compound & symmetry & functional & Debye temperature (Θ$_D$) [K] & lab value \\
\hline
YNiGe$_3$ & #65 & PBE0 & 413 & Debye temperature = 236 K (from the heat capacity, on a single crystal) \\
rock-salt silver bromide & #225 & r2SCAN0 & 150 & Debye temperature = 145 K (single crystal) \\
cubic boron phosphide & - & HSE06 & 1103 & Debye temperature = 985 K \\
chalcopyrite CuGaSe2 & I-42d & r2SCANh & 289 & Debye temperature = 262 K (chalcopyrite, calorimetric, 0 K value, low-temperature specific heat) \\
La$_2$O$_2$(SO$_4$) (lanthanum oxysulfate) & #15 & B3LYP & 372 & Debye temperature = 360 K (powder, calorimetric, common value for Y, La, Eu compounds, ±50 K) \\
Ni$_3$S$_2$ (nickel subsulfide) & #155 & HSE06 & 451 & - \\